Laboratory data

compound	cell volume V (experimental)
CHN2O6 (P21/c, Z = 4, 173 K, diffraction)	457.1 Å³, or 11.43 Å³ per atom
LuNi2B2C (I4/mmm, Z = 2, diffraction)	127.6 Å³, or 10.63 Å³ per atom
CaGaSiH (P3m1, Z = 1, diffraction)	69.04 Å³, or 17.26 Å³ per atom
Cs3Nb2AsSe11 (Cc, Z = 4, diffraction)	2114 Å³, or 31.08 Å³ per atom